[DFT (r2SCAN)] Ti₂Fe₂CoRhAl₂ (P4̄m2, No. 115): energy above hull (E_hull) = 8 meV/atom, E_coh per atom = 5.10 eV per atom, ρ = 7.03 g/cm3
[DFT (r2SCAN)] CuCdPtO4 (Imma): energy above hull (E_hull) = 22 meV/atom, E_coh per atom = 4.02 eV per atom, ρ = 8.42 g/cm3, DFT+SOC formation energy = -0.888 eV per atom
[DFT (r2SCAN)] thallium platinum uranium oxide Tl₂PtU₃O₁₂ (R3̄m, No. 166): energy above hull (E_hull) = 65 meV/atom, E_coh per atom = 5.75 eV per atom, ρ = 7.74 g/cm3, DFT+SOC formation energy = -2.429 eV per atom
[DFT (r2SCAN)] barium cadmium technetium oxide Ba₃CdTc₂O₉ (P3̄m1, No. 164): energy above hull (E_hull) = 0.0 meV/atom, E_coh per atom = 5.31 eV per atom, ρ = 6.87 g/cm3
[r2SCAN+rVV10] cerium bromide CeBr₂ (R3m, No. 160): energy above hull (E_hull) = 5 meV/atom, E_coh per atom = 4.41 eV per atom, ρ = 5.06 g/cm3
[r2SCAN+rVV10] calcium bismuth phosphide Ca₆Bi₃P (C2/m, No. 12): energy above hull (E_hull) = 111 meV/atom, E_coh per atom = 3.48 eV per atom, ρ = 4.30 g/cm3, DFT+SOC formation energy = -1.013 eV per atom
[r2SCAN+rVV10] TlPbI₂Cl (Cmcm, No. 63): energy above hull (E_hull) = 16 meV/atom, E_coh per atom = 2.87 eV per atom, ρ = 6.29 g/cm3, DFT+SOC formation energy = -0.848 eV per atom
[r2SCAN+rVV10] C5H8BrCuF2NO2 (P21/m): energy above hull (E_hull) = 209 meV/atom, E_coh per atom = 4.35 eV per atom, ρ = 2.38 g/cm3
[r2SCAN+rVV10] C₅H₁₁N₃S (P2₁/c, No. 14): energy above hull (E_hull) = 174 meV/atom, E_coh per atom = 4.19 eV per atom, ρ = 1.34 g/cm3
[DFT (r2SCAN)] CoCr₂SeS₃ (Imm2, No. 44): energy above hull (E_hull) = 10 meV/atom, E_coh per atom = 4.17 eV per atom, ρ = 4.44 g/cm3
[DFT (r2SCAN)] rubidium gold iodide Rb₃Au₂I (I4/mmm, No. 139): energy above hull (E_hull) = 64 meV/atom, E_coh per atom = 2.45 eV per atom, ρ = 4.73 g/cm3, DFT+SOC formation energy = -0.680 eV per atom
[r2SCAN+rVV10] KVPS5 (C2/m): energy above hull (E_hull) = 0.0 meV/atom, E_coh per atom = 4.01 eV per atom, ρ = 2.48 g/cm3
[DFT (r2SCAN)] Cs₃SmSb₂O₆ (P3̄m1, No. 164) (remark: 4f levels left out): energy above hull (E_hull) = 0.0 meV/atom, ρ = 5.39 g/cm3, DFT+SOC formation energy = -2.112 eV per atom
[r2SCAN+rVV10] C₂₀H₂₂F₄O₆S₂ (C2, No. 5): energy above hull (E_hull) = 248 meV/atom, E_coh per atom = 4.71 eV per atom, ρ = 1.60 g/cm3
[r2SCAN+U] Co₂(SO₄)₃ (Pbcn, No. 60): energy above hull (E_hull) = 38 meV/atom, ρ = 3.26 g/cm3
[r2SCAN+U] barium scandium uranium oxide Ba₂ScUO₆ (Fm3̄m, No. 225) (remark: One compound that might be among its lowest competing phases, Ba17U11O42 (from the Materials Project, space group P-1, with 70 atoms in its primitive cell), went uncalculated, so the energy above the hull may be too low): energy above hull (E_hull) = 0.0 meV/atom
[r2SCAN+U+rVV10] InCrSbF₆ (P1, No. 1): energy above hull (E_hull) = 259 meV/atom, ρ = 4.66 g/cm3, DFT+SOC formation energy = -2.339 eV per atom
[r2SCAN+U] strontium cobalt iridium oxide Sr₃CoIrO₆ (C2/c, No. 15): energy above hull (E_hull) = 0.0 meV/atom, ρ = 6.80 g/cm3, DFT+SOC formation energy = -2.285 eV per atom
[DFT (r2SCAN)] cesium neodymium oxide CsNdO₂ (P6₃/mmc, No. 194) (remark: 4f levels left out): energy above hull (E_hull) = 0.0 meV/atom, ρ = 6.34 g/cm3; vs expt.: CsNdO2 (β-RbScO2 type, P-6m2): density 6.28 g/cm³ (powder)
[r2SCAN+rVV10] magnesium mercury telluride MgHg₃Te₄ (Pmn2₁, No. 31): energy above hull (E_hull) = 18 meV/atom, E_coh per atom = 2.12 eV per atom, ρ = 6.86 g/cm3, DFT+SOC formation energy = -0.370 eV per atom
[DFT (r2SCAN)] Ag2ScInO4 (P-3m1): energy above hull (E_hull) = 3 meV/atom, E_coh per atom = 4.81 eV per atom, ρ = 6.40 g/cm3
[DFT (r2SCAN)] thallium aluminum chromium oxide TlAlCr₂O₈ (C2/m, No. 12): energy above hull (E_hull) = 0.0 meV/atom, E_coh per atom = 5.00 eV per atom, ρ = 4.29 g/cm3, DFT+SOC formation energy = -2.030 eV per atom
[DFT (r2SCAN)] La2Y3 (Pnma): energy above hull (E_hull) = 54 meV/atom, E_coh per atom = 3.99 eV per atom, density of states at the Fermi level = 0.99 per eV per atom, ρ = 5.10 g/cm3
[DFT (r2SCAN)] barium strontium plutonium nitride BaSrPuN₃ (C2/c, No. 15): energy above hull (E_hull) = 70 meV/atom, E_coh per atom = 4.60 eV per atom, ρ = 7.18 g/cm3, DFT+SOC formation energy = -1.088 eV per atom